PBEsol gives Hf<sub>2</sub>Ti<sub>2</sub>CN<sub>3</sub> (Pmmm) a lowest q = 0 optical phonon frequency ν<sub>opt</sub> (minus sign if imaginary) of 128.0 1/cm, an average linear thermal expansion coefficient at 300 K of 6.076 10⁻⁶/K, an overall Grueneisen parameter (T = 300 K) of 1.720, a molar heat capacity at constant pressure and 300 K of 153.52 J/(mol K) and a S_298.15 of 143.44 J/(mol K).
PBEsol predicts that La<sub>6</sub>In<sub>2</sub>NO (Fm-3m) has a lowest q = 0 optical phonon frequency ν<sub>opt</sub> (minus sign if imaginary) of 50.15 1/cm, a molar heat capacity at constant pressure and 300 K of 242.8 J/(mol K) and a S_298.15 of 403.8 J/(mol K).
PET-OMAD-S (machine-learned potential) gives La<sub>2</sub>AsTe (P4/mmm) a lowest q = 0 optical phonon frequency ν<sub>opt</sub> (minus sign if imaginary) of 41.36 1/cm, an average linear thermal expansion coefficient at 300 K of 12.30 10⁻⁶/K, an α<sub>⊥c</sub>(300 K) of 11.47 10⁻⁶/K, a linear thermal expansion coefficient parallel to the c axis at 300 K of 13.96 10⁻⁶/K, an overall Grueneisen parameter (T = 300 K) of 1.870 and a molar heat capacity at constant pressure and 300 K of 99.60 J/(mol K).
r2SCAN gives bismuth oxyselenide (Bi<sub>2</sub>O<sub>2</sub>Se) (I4/mmm) (pressure: 10 GPa) a lowest q = 0 optical phonon frequency ν<sub>opt</sub> (minus sign if imaginary) of 76.87 1/cm, an average linear thermal expansion coefficient at 300 K of 9.451 10⁻⁶/K, an α<sub>⊥c</sub>(300 K) of 9.153 10⁻⁶/K, a linear thermal expansion coefficient parallel to the c axis at 300 K of 10.05 10⁻⁶/K, an overall Grueneisen parameter (T = 300 K) of 1.734 and a molar heat capacity at constant pressure and 300 K of 111.10 J/(mol K). Experimentally, Bi2O2Se (I4/mmm) at ambient pressure has a linear thermal expansion coefficient of 28.2 10⁻⁶/K (along c, 298 to 398 K, X-ray diffraction).
PET-OMAD-S (machine-learned potential) gives NbMo<sub>3</sub> (P4/mmm) a lowest q = 0 optical phonon frequency ν<sub>opt</sub> (minus sign if imaginary) of 140.6 1/cm, an average linear thermal expansion coefficient at 300 K of 5.498 10⁻⁶/K, an α<sub>⊥c</sub>(300 K) of 5.671 10⁻⁶/K, a linear thermal expansion coefficient parallel to the c axis at 300 K of 5.152 10⁻⁶/K, an overall Grueneisen parameter (T = 300 K) of 1.558 and a molar heat capacity at constant pressure and 300 K of 93.64 J/(mol K).
r2SCAN gives CoPdSi (F-43m) a lowest q = 0 optical phonon frequency ν<sub>opt</sub> (minus sign if imaginary) of 245.0 1/cm, an average linear thermal expansion coefficient at 300 K of 8.145 10⁻⁶/K, an overall Grueneisen parameter (T = 300 K) of 1.705, a molar heat capacity at constant pressure and 300 K of 68.10 J/(mol K) and a S_298.15 of 78.03 J/(mol K).
PBEsol gives RhPt (P4/nmm) a lowest q = 0 optical phonon frequency ν<sub>opt</sub> (minus sign if imaginary) of 89.22 1/cm, an average linear thermal expansion coefficient at 300 K of 7.842 10⁻⁶/K, an overall Grueneisen parameter (T = 300 K) of 2.383, a molar heat capacity at constant pressure and 300 K of 50.46 J/(mol K) and a S_298.15 of 71.30 J/(mol K).
PBEsol predicts that InAl<sub>2</sub>As<sub>3</sub> (Imm2) has a lowest q = 0 optical phonon frequency ν<sub>opt</sub> (minus sign if imaginary) of 64.74 1/cm, an average linear thermal expansion coefficient at 300 K of 4.288 10⁻⁶/K, an overall Grueneisen parameter (T = 300 K) of 0.557, a molar heat capacity at constant pressure and 300 K of 136.32 J/(mol K) and a S_298.15 of 188.94 J/(mol K).
r2SCAN gives MgLaAgP<sub>2</sub> (P3m1) a lowest q = 0 optical phonon frequency ν<sub>opt</sub> (minus sign if imaginary) of 88.59 1/cm, an average linear thermal expansion coefficient at 300 K of 12.15 10⁻⁶/K, an α<sub>⊥c</sub>(300 K) of 12.07 10⁻⁶/K, a linear thermal expansion coefficient parallel to the c axis at 300 K of 12.31 10⁻⁶/K, an overall Grueneisen parameter (T = 300 K) of 1.622 and a molar heat capacity at constant pressure and 300 K of 117.50 J/(mol K).
PBEsol gives Sc<sub>4</sub>As<sub>3</sub>Se (Pm-3m) a lowest q = 0 optical phonon frequency ν<sub>opt</sub> (minus sign if imaginary) of 103.2 1/cm, an average linear thermal expansion coefficient at 300 K of 11.07 10⁻⁶/K, an overall Grueneisen parameter (T = 300 K) of 1.587, a molar heat capacity at constant pressure and 300 K of 190.48 J/(mol K) and a S_298.15 of 239.36 J/(mol K).
r2SCAN gives GaAlTe<sub>3</sub> (R32) a lowest q = 0 optical phonon frequency ν<sub>opt</sub> (minus sign if imaginary) of 40.09 1/cm, an average linear thermal expansion coefficient at 300 K of 14.47 10⁻⁶/K, an overall Grueneisen parameter (T = 300 K) of 1.650, a molar heat capacity at constant pressure and 300 K of 123.00 J/(mol K) and a S_298.15 of 204.70 J/(mol K).
PBEsol gives ordered CuIn<sub>0.5</sub>Ga<sub>0.5</sub>O<sub>2</sub> (C2/m) a lowest q = 0 optical phonon frequency ν<sub>opt</sub> (minus sign if imaginary) of 94.21 1/cm, an average linear thermal expansion coefficient at 300 K of 5.437 10⁻⁶/K, an overall Grueneisen parameter (T = 300 K) of 0.848, a molar heat capacity at constant pressure and 300 K of 79.96 J/(mol K) and a S_298.15 of 92.12 J/(mol K).
PBEsol predicts that YNiC<sub>2</sub> (Amm2) has a lowest q = 0 optical phonon frequency ν<sub>opt</sub> (minus sign if imaginary) of 199.8 1/cm, an average linear thermal expansion coefficient at 300 K of 7.627 10⁻⁶/K, an overall Grueneisen parameter (T = 300 K) of 1.377, a molar heat capacity at constant pressure and 300 K of 76.24 J/(mol K) and a S_298.15 of 77.40 J/(mol K).
PBEsol predicts that TaMo<sub>3</sub> (P4/mmm) has a lowest q = 0 optical phonon frequency ν<sub>opt</sub> (minus sign if imaginary) of 130.1 1/cm, an average linear thermal expansion coefficient at 300 K of 4.946 10⁻⁶/K, an α<sub>⊥c</sub>(300 K) of 4.637 10⁻⁶/K, a linear thermal expansion coefficient parallel to the c axis at 300 K of 5.565 10⁻⁶/K, an overall Grueneisen parameter (T = 300 K) of 1.588 and a molar heat capacity at constant pressure and 300 K of 94.92 J/(mol K).
PBEsol predicts that SiTe2 (I-42d) has a lowest q = 0 optical phonon frequency ν<sub>opt</sub> (minus sign if imaginary) of 39.44 1/cm, a molar heat capacity at constant pressure and 300 K of 69.30 J/(mol K) and a S_298.15 of 123.57 J/(mol K).
PBEsol predicts that ordered TaW<sub>0.5</sub>Mo<sub>0.5</sub> (F-43m) has a lowest q = 0 optical phonon frequency ν<sub>opt</sub> (minus sign if imaginary) of 162.1 1/cm, an average linear thermal expansion coefficient at 300 K of 5.487 10⁻⁶/K, an overall Grueneisen parameter (T = 300 K) of 1.722, a molar heat capacity at constant pressure and 300 K of 48.74 J/(mol K) and a S_298.15 of 67.24 J/(mol K).
PET-OMAD-S (machine-learned potential) predicts that HfNiSi (Pnma) has a lowest q = 0 optical phonon frequency ν<sub>opt</sub> (minus sign if imaginary) of 108.8 1/cm, an average linear thermal expansion coefficient at 300 K of 8.593 10⁻⁶/K, an overall Grueneisen parameter (T = 300 K) of 1.690, a molar heat capacity at constant pressure and 300 K of 67.92 J/(mol K) and a S_298.15 of 83.22 J/(mol K).
PET-OMAD-S (machine-learned potential) gives CaBeSe<sub>2</sub> (Cm) a lowest q = 0 optical phonon frequency ν<sub>opt</sub> (minus sign if imaginary) of 59.60 1/cm, an average linear thermal expansion coefficient at 300 K of 10.27 10⁻⁶/K, an overall Grueneisen parameter (T = 300 K) of 0.808, a molar heat capacity at constant pressure and 300 K of 89.72 J/(mol K) and a S_298.15 of 126.48 J/(mol K).
PBEsol gives InSiP (R3m) a lowest q = 0 optical phonon frequency ν<sub>opt</sub> (minus sign if imaginary) of 45.81 1/cm, an average linear thermal expansion coefficient at 300 K of 4.236 10⁻⁶/K, an overall Grueneisen parameter (T = 300 K) of 0.592, a molar heat capacity at constant pressure and 300 K of 65.64 J/(mol K) and a S_298.15 of 83.43 J/(mol K).
PET-OMAD-S (machine-learned potential) gives EuGe2-type barium disilicide (BaSi2) a lowest q = 0 optical phonon frequency ν<sub>opt</sub> (minus sign if imaginary) of 140.1 1/cm, an average linear thermal expansion coefficient at 300 K of 10.41 10⁻⁶/K, an α<sub>⊥c</sub>(300 K) of 11.69 10⁻⁶/K, a linear thermal expansion coefficient parallel to the c axis at 300 K of 7.867 10⁻⁶/K, an overall Grueneisen parameter (T = 300 K) of 1.025 and a molar heat capacity at constant pressure and 300 K of 69.00 J/(mol K). As measured, BaSi2 (Pnma) has a linear thermal expansion coefficient of 8.2 10⁻⁶/K (293 to 923 K) and a linear thermal expansion coefficient of 8.4 10⁻⁶/K (300 to 1373 K).
PBEsol predicts that ordered Sc<sub>0.5</sub>In<sub>0.5</sub>N (Cmmm) has a lowest q = 0 optical phonon frequency ν<sub>opt</sub> (minus sign if imaginary) of 107.9 1/cm, an average linear thermal expansion coefficient at 300 K of 9.456 10⁻⁶/K, an overall Grueneisen parameter (T = 300 K) of 1.952, a molar heat capacity at constant pressure and 300 K of 41.20 J/(mol K) and a S_298.15 of 41.10 J/(mol K).
PBEsol gives gallium arsenate (GaAsO<sub>4</sub>) (C222<sub>1</sub>) a lowest q = 0 optical phonon frequency ν<sub>opt</sub> (minus sign if imaginary) of 63.37 1/cm, an average linear thermal expansion coefficient at 300 K of 17.44 10⁻⁶/K, an overall Grueneisen parameter (T = 300 K) of 0.431, a molar heat capacity at constant pressure and 300 K of 108.66 J/(mol K) and a S_298.15 of 126.84 J/(mol K). As measured, GaAsO4 (P3121) has a heat capacity of 118.26 J/(mol K) (298 K).
PBEsol predicts that TiNiSi<sub>4</sub> (R-3m) has a lowest q = 0 optical phonon frequency ν<sub>opt</sub> (minus sign if imaginary) of 157.9 1/cm, an average linear thermal expansion coefficient at 300 K of 8.288 10⁻⁶/K, an α<sub>⊥c</sub>(300 K) of 7.723 10⁻⁶/K, a linear thermal expansion coefficient parallel to the c axis at 300 K of 9.420 10⁻⁶/K, an overall Grueneisen parameter (T = 300 K) of 1.430 and a molar heat capacity at constant pressure and 300 K of 129.84 J/(mol K).
PBEsol predicts that AgTaS<sub>3</sub> (Cmcm) has a lowest q = 0 optical phonon frequency ν<sub>opt</sub> (minus sign if imaginary) of 27.05 1/cm, an average linear thermal expansion coefficient at 300 K of 7.967 10⁻⁶/K, an overall Grueneisen parameter (T = 300 K) of 1.060, a molar heat capacity at constant pressure and 300 K of 112.95 J/(mol K) and a S_298.15 of 155.15 J/(mol K).